[DFT (r2SCAN)] FNdSe(111) surface (space group No. 129), Nd-terminated, with Se beneath, from the bulk band edges (remark: 4f levels left out): VBM depth below vacuum = 4.50 eV
[r²SCAN+U] Nd4O22Si4V5 (space group No. 2): shear modulus = 82.0 GPa, elastic modulus (E) = 211 GPa, negative ratio of transverse to axial strain = 0.29, ρ_calc = 5.28 g cm⁻³, bulk modulus of elasticity = 166 GPa, A^U = 0.29
[r²SCAN+U, at the ground state's structure] B2ClLaO4 (space group No. 2): estimated depth of the Ce³⁺ 5d level below the conduction band edge = 1.02 eV
[DFT (r2SCAN)] Rh4SiZn3 (space group No. 166): K_0 = 213 GPa
[MACE-MPA-0+D3(BJ) (machine-learned potential)] TeO2 (space group Ima2): V/N = 16.5 A^3/atom [observed: TeO2 (P41212): volume 14.70 Å³/atom (diffraction)]
[r²SCAN+rVV10 and r²SCAN] Au2S3Sn (space group No. 36): highest longitudinal piezoelectric constant e = 0.15 C/m2, maximum d_33 over all directions = 9.9 pC/N, maximum shear piezoelectric coefficient d = 14.6 pC/N, magnitude of the hydrostatic piezoelectric strain constant = 1.5 pC/N, largest longitudinal open-circuit electric field per unit uniaxial stress = 124 mV m/N, highest thickness coupling coefficient k_t² = 0.7 %
[DFT (LDA)] NaVS2 (space group R3m) (remark: not the ground state; doubtful: it includes the strain energy of another functional's geometry): formation energy = -1.10 eV atom⁻¹
[r²SCAN+rVV10] Ba2Hf3S8 (space group No. 12), temp. 300 K: phononic part of the thermal conductivity = 2.9 W m-1 K-1, phonon thermal conductivity of the isotopically pure crystal = 2.9 W m-1 K-1, phonon thermal conductivity κ_ph in grains of size 100 nm = 1.8 W m-1 K-1, lattice thermal diffusivity = 2.1 mm²/s, volumetric specific heat at constant volume = 1.42 MJ/(m³ K), heat-capacity-weighted anharmonic phonon linewidth as a percentage of frequency = 2.2
[DFT (r2SCAN)] BiCl2LaO2 (space group No. 99): V/N = 19.2 A^3/atom
[HISS] C4HfNbTi2 (space group No. 99): calculated energy band gap = 0.00 eV
[r²SCAN+rVV10] Br6CaU (space group No. 15): formation energy = -1.85 eV atom⁻¹
[hybrid DFT (HSE06)] Cd3Hf2In6La (space group No. 12), lattice fixed to that of LaHf2Zn3In6: density of states within about 0.4 eV of the Fermi energy = 0.274 states/eV per atom
[r²SCAN+rVV10] TlOsOBr4 (space group C2/m): product of resistivity and electron mean free path along the least favourable axis = 166 ×10⁻¹⁶ Ω m²
[DFT (r2SCAN)] B2Ru5SiV2 (space group No. 127): unscreened plasma frequency = 2.94 eV, v_F,rms = 3.51 ×10⁵ m/s, ρλ = 22.2 ×10⁻¹⁶ Ω m², minimum unscreened plasma frequency = 1.84 eV, ω_p,max = 4.38 eV, best-axis ρλ = 10.1 ×10⁻¹⁶ Ω m²
[DFT (r2SCAN)] AlNb5Sb2 (space group No. 140), neutral v_Al center, Al-rich: ΔE_f without atomic relaxation = 3.68 eV, change in total magnetic moment = 0.0 μB
[DFT-PBEsol] Sc6Ni2Ru3 (space group Immm) (remark: without LO-TO splitting): highest phonon wavenumber at q = 0 (without LO–TO splitting) = 293 cm^-1